Simulation summary

Crystal  Symmetry  System  Functional  Result  experiment
RbLiLa2Se4  Cmcm  at 300 K  r2SCAN+rVV10  lattice thermal conductivity 1.8 W/(m K); isotopically pure lattice thermal conductivity 1.8 W/(m K); lattice thermal conductivity in 100 nm grains 1.4 W/(m K); lattice thermal diffusivity 1.4 mm²/s; isochoric heat capacity 1.31 MJ/(m³ K); heat capacity weighted anharmonic linewidth percent of frequency 1.9  -
ZnGeP2  P-4m2  temp. 300 K  DFT (r2SCAN)  lattice thermal conductivity (a) 54 W/(m K); lattice thermal conductivity (b) 54 W/(m K); lattice thermal conductivity (c) 45 W/(m K)  ZnGeP2 (I-42d): thermal conductivity = 35 W/(m K) (in the basal plane, 300 K), thermal conductivity = 36 W/(m K) (along c, 300 K)